At the r2SCAN+rVV10 level, WPb$_{3}$O$_{6}$ (#8) shows a formation energy of -1.72 eV/atom.

According to r²SCAN, ReScSr$_{2}$O$_{6}$ (#87) has a largest atomic moment of 0.91 μB, a magnetisation of 0.18 T and a lead of parallel spins over the best other order of 3 meV per magnetic atom.

According to HSE, Hg$_{3}$Se$_{2}$Cl$_{2}$ (#115) has a calculated least direct gap of 0.75 eV. Experiment gives Hg3Se2Cl2 (I213) a band gap of 3.2 eV.

At the r2SCAN+rVV10 level, Mn$_{2}$BaP$_{2}$ (#139) shows a hole mass in the heaviest direction of 1.60 mₑ, a holes' distance to the next band at their edge of 0.22 eV, an electrons' least distance to the next band, among the states near their edge of 0.22 eV and a holes' least distance to the next band, among the states near their edge of 0.04 eV.

At the r2SCAN+rVV10 level, Cu$_{2}$SrS$_{2}$ (#164) shows a net magnetic moment of 0.00 μB/atom.

At the r2SCAN+rVV10 level, NaK$_{3}$S$_{3}$Cl$_{2}$ (#31) shows a net magnetic moment of 0.00 μB/atom.

At the r2SCAN+SOC level, NbTaN$_{2}$ (#123) shows a formation energy of -1.03 eV/atom.

According to r²SCAN, Nd3Gd(BO3)4 (P1) (remark: 4f moments left out; the magnetic order is undecided) has a net magnetic moment of 0.35 μB/atom.

According to HSE, K2MgBr2Cl2 (I4/mmm) has a calculated band gap of 5.73 eV.

At the PBE with independent particles and HSE06's gap, where absorption reaches 1 per μm level, dipotassium ditelluride (KTe) (#194) (gap: HSE06, wavelength: 589, thickness: 500) shows a photon energy at which absorption reaches 1 per μm of 1.46 eV.

At the r²SCAN level, Yb$_{4}$BaO$_{5}$ (#166) shows a formation energy of -3.09 eV/atom.

According to HSE, Sr$_{2}$SiSe$_{4}$ (#4) has a calculated band gap of 3.34 eV.

According to PBE+D3(BJ), a sheet of 2H-WSSe (P63mc) (2 layers) has a cleavage energy of 0.64 J/m2.

According to PBEsol+U, ZnMgSe$_{2}$ (#166) has a calculated smallest direct gap of 0.644 eV.

According to r²SCAN, RuZrSi (#189) has a volume of 15.9 Å³/atom. In the lab, it shows a volume of 15.78 Å³/atom (diffraction).

At the optB88-vdW level, InY$_{2}$N$_{3}$ (#164) shows a lowest optical phonon at the zone centre (negative if imaginary) of 92.94 cm⁻¹.

According to r2SCAN+rVV10, TlS (C2) has an energy above competing phases of 43 meV/atom.

At the r2SCAN+rVV10 level, CuTe2Cl (Pcca) shows a density of 5.54 g/cm³, an energy above competing phases of -47 meV/atom and a cohesive energy of 2.99 eV/atom.

At the r2SCAN+rVV10 level, Nb2OTe2 (I4/mmm) shows a density of 6.47 g/cm³, a cohesive energy of 5.43 eV/atom and a states at Fermi level of 0.476 per eV per atom.

At the HSE06+D3 level, CNBr (Pmmn) shows a calculated least direct gap of 6.48 eV and a density of 2.63 g/cm³. In experiments on it, the density is 2.015 g/cm³ (293 K).

According to r²SCAN, Ga$_{2}$Hf$_{3}$ (#127) has a bulk modulus of 130 GPa.

At the rev-vdW-DF2 level, a nanosheet of GaInS$_{2}$ (#160) (3-layer-thick film) shows a cleavage energy of 0.28 J/m2.

According to HSE, mercury difluoride (HgF$_{2}$) (#186) has a calculated band gap of 2.57 eV.

At the MS2 level, PbSnSSe (#6) ((2+2) SL) (remark: doubtful: it includes the strain energy of another functional's geometry) shows a formation energy of -0.44 eV/atom.